First-principles data

According to r2SCAN meta-GGA, AgGa5Se4S4 (space group P-42m) has an isochoric heat capacity (50 K) of 104 J/(mol K), an isochoric heat capacity (100 K) of 203 J/(mol K), an isochoric heat capacity (200 K) of 294 J/(mol K), an isochoric heat capacity (298 K) of 322 J/(mol K), an isochoric heat capacity (600 K) of 342 J/(mol K) and an isochoric heat capacity (1000 K) of 347 J/(mol K).
In the lab, AlNbO4 (C2/m) shows a heat capacity of 98.88 J/(mol K) (polycrystal, 273 K, DSC). According to r2SCAN meta-GGA, monoclinic AlNbO4 has a mean linear thermal expansion coefficient at 300 K of 3.134 10⁻⁶/K, a mean Grüneisen parameter at 300 K of 0.744, a heat capacity at constant pressure at 300 K of 104.40 J/(mol K) and an entropy at 298.15 K of 87.78 J/(mol K).
At the r2SCAN meta-GGA level, Ti4PN2 (space group Cmcm) shows an energy above hull of 61 meV/atom, a cohesive energy of 6.13 eV/atom, a states at Fermi level of 0.60 per eV per atom, an unenhanced Sommerfeld coefficient of 9.80 mJ/(mol K²) and a density of 5.03 g/cm³.
According to r²SCAN+rVV10, Ti0.62Nb0.24La0.14O2.05 glass (remark: a learned potential made the glass) has a vibrational entropy at 300 K of 2.24 k_B per atom and a zero-point energy of 71.7 meV/atom.
According to PBEsol+DMFT, CoZn (space group Pmmn, No. 59) has an electronic heat capacity coefficient γ of 19.144 mJ/(mol K²).
At the r²SCAN, quasi-harmonic to first order, at constant pressure, with the electrons' part, if any level, B20 OsSi shows a heat capacity at constant pressure at 300 K by r2SCAN of 43.2 J/(mol K).
At the r2SCAN meta-GGA level, Cu6Au5Ge (space group Immm, No. 71) shows an energy above hull of 34 meV/atom, a cohesive energy of 3.71 eV/atom, a states at Fermi level of 0.27 per eV per atom, an unenhanced Sommerfeld coefficient of 7.7 mJ/(mol K²), a density of 13.85 g/cm³ and a formation energy with spin-orbit coupling of -0.021 eV/atom.
At the PBEsol+DMFT level, Co4ZnSi3 (space group R3, No. 146) shows an electronic heat capacity coefficient γ of 27.928 mJ/(mol K²).